Simulation summary

Within PBEsol+DMFT, Heusler ZrCo₂Al is found to have a highest long-lived on-site d-electron moment in the paramagnetic (PM) phase of 0.379 μ_B, a maximum instantaneous local moment of a d shell of 1.431 μ_B and a mass enhancement m*/m of 1.723.

Within r2SCAN shifted to the HSE06 gap, KCa2TcN4 [Pmn21] is found to have a direct absorption edge (α = 1 μm⁻¹) of 3.49 eV, a calculated onset energy in excess of the band gap E_g of 0.14 eV, a direct absorption edge (α = 10 μm⁻¹) of 3.57 eV, an α at 589 nm (direct transitions only) of 0.00 per μm and a limiting efficiency of a 0.5-micrometre-thick solar cell based on the direct absorption spectrum of 1.2 %.

Within r2SCAN+rVV10, NaSrAs [#189] is found to have an ab-plane effective electron mass of 0.20 m_e and a m_e*[001] of 0.15 m_e.

Interstitial Mo in Y6MoO12 [R-3] was studied in r2SCAN with HSE06 band edges (remark: further charges may be stable), where its transition level ε(2+/3+) measured from the VBM equals 3.29 eV and its transition level ε(2+/3+) measured down from the CBM equals 0.35 eV.

PbSi₃CGe₃ [#25] was studied in HSE06 (remark: doubtful), where its calculated E_g (direct) equals 0.622 eV.

Within r2SCANh, Tl4ZrTi2O8 [C2/m] (remark: without LO-TO splitting) is found to have a maximum zone-center phonon frequency (no LO-TO splitting) of 649 cm-1.

Ag₂AuIn [#216] was studied in r²SCAN, where its E_form equals -0.11 eV per atom.

Ta₂Ru₆B [#225] was studied in Eliashberg theory (on r2SCAN's linear response, with PBEsol's spin-orbit correction), where its Sommerfeld constant from r2SCAN with any spin-orbit coupling correction included equals 18.43 mJ/(mol K²), its anisotropic Migdal–Eliashberg critical temperature T_c (r²SCAN, SOC-corrected where applicable) equals 1.0 K, its EPC constant λ (r2SCAN, SOC-corrected where applicable) equals 0.41, its superconducting critical temperature T_c (isotropic Migdal–Eliashberg, r2SCAN, with any spin–orbit coupling correction) equals 0.5 K, its intrinsic London penetration depth from r²SCAN, with any correction for spin-orbit coupling equals 50 nm and its coherence length ξ of the defect-free superconductor from r2SCAN, with any correction for spin-orbit interaction equals 819 nm.

the face-centered cubic gold(110)/cubic thallium bromide (110) interface was studied in r2SCAN+rVV10 (remark: this method failed a lab check: work of separation), where its work of separation (WoS) equals 0.862 J/m2.

Within r2SCAN+U, LiNi(SO4)2 [P1] is found to have a volume of 12.1 Å³/atom.

Within r2SCAN+rVV10, the 119Sn Mössbauer spectrum of Na2RaSnS4 [I-42m] is found to have a tin isomer shift referenced to SnO₂ or CaSnO₃ of 1.25 mm/s, a tin quadrupole splitting Δ of -0.12 mm/s, a V_zz at the Sn nucleus of 1.40 ×10²¹ V/m² and an EFG asymmetry (Sn) of 0.00.

Experiment gives B6O (B4C type, R-3m) a density of 2.64 g/cm³ (powder). Experiment gives B6O (R-3m) a shear modulus of 204 GPa, a Young's modulus of 484 GPa (polycrystal, 99% dense, pulse-echo ultrasound) and a bulk modulus of 230 GPa (polycrystal). Within r²SCAN, B₆O [#63] is found to have a shear modulus of 222 GPa, a Young's modulus of elasticity of 506 GPa, a Poisson's ratio of 0.14, a ρ_calc of 2.63 g/cm³, a K of 233 GPa and an elastic anisotropy index Aᵁ of 0.07.

Within HSE06+SOC, electrons in InAlN2 [Pmc21] is found to have a thermopower S with 1e+18 carriers/cm³ at 300 K of -300 μV K⁻¹, a thermopower S with 1e+19 carriers/cm³ at 300 K of -126 μV K⁻¹ and a thermopower S with 1e+20 carriers/cm³ at 300 K of -33 μV K⁻¹.

P-421c Pd4Se(001) on P6422 TaSi2(10-11) was studied in r2SCAN+rVV10, where its work of separation (WoS) equals 4.32 J/m2, its shortest interfacial contact distance equals 2.25 angstrom and its Φ(film) − Φ(substrate) equals -0.30 eV.

monoclinic Ga₂S₃ [#9] (temperature: 300, bands: hse06, carriers: electrons, doping: 19) was studied in strained cells' stresses (r2SCAN), where its longitudinal elastic constant c_l (input to AMSET) equals 73 GPa.

Within LDA, Na₃AlF₆ [#139] (under 15 GPa pressure) (remark: doubtful) is found to have a hole effective mass (harmonic mean over directions) of 4.342 m_e.

Within r²SCAN, RaSnF₆ [#148] is found to have an effective mass of electrons of 0.57 m_e.

C₄H₁₄Li₂O₁₂P₄ [#15] was studied in r2SCAN+rVV10 (remark: has imaginary modes), where its lowest phonon frequency ω_min (imaginary shown as negative) equals -567 cm-1, its highest phonon frequency ω_max equals 3415 cm-1 and its zone-center wavenumber ν_LO of the highest longitudinal mode equals 3414 cm-1.

Within r²SCAN, YbAlB₄ [#55] is found to have a lightness in the CIE L*a*b* color space of 73, a colour parameter a* of 1, a CIE 1976 b* coordinate of 8 and a colour coordinate C* (CIELAB) of 8.

KBaTi₂O₆ [#225] was studied in r²SCAN, where its degree of spin polarisation around E_F equals -92.62 % and its max. atomic spin moment m_s equals 0.191 μ_B.

Within r2SCAN+rVV10, CsCu₂Cl₃ [#63] is found to have a magnetization M of 0.00 μ_B/atom.

Mg₂ZnO₃ [#36] was studied in r²SCAN (remark: signs depend on the cell's orientation), where its clamped-ion electro-optic coefficient r33 equals 1.58 pm/V, its clamped-ion electro-optic coefficient r13 equals -0.48 pm/V, its clamped-ion electro-optic coefficient r23 equals -0.43 pm/V, its clamped-ion electro-optic coefficient r51 equals -0.47 pm/V and its clamped-ion electro-optic coefficient r42 equals -0.42 pm/V.

A sheet of VTe2 [R3m] (4 layers) was studied in r2SCAN+D3(BJ), where its cleavage energy E_cl equals 0.42 J/m2.

Mg₂Ti₂KrF₁₄ [#2] was studied in HSE06, where its calculated bandgap equals 5.18 eV.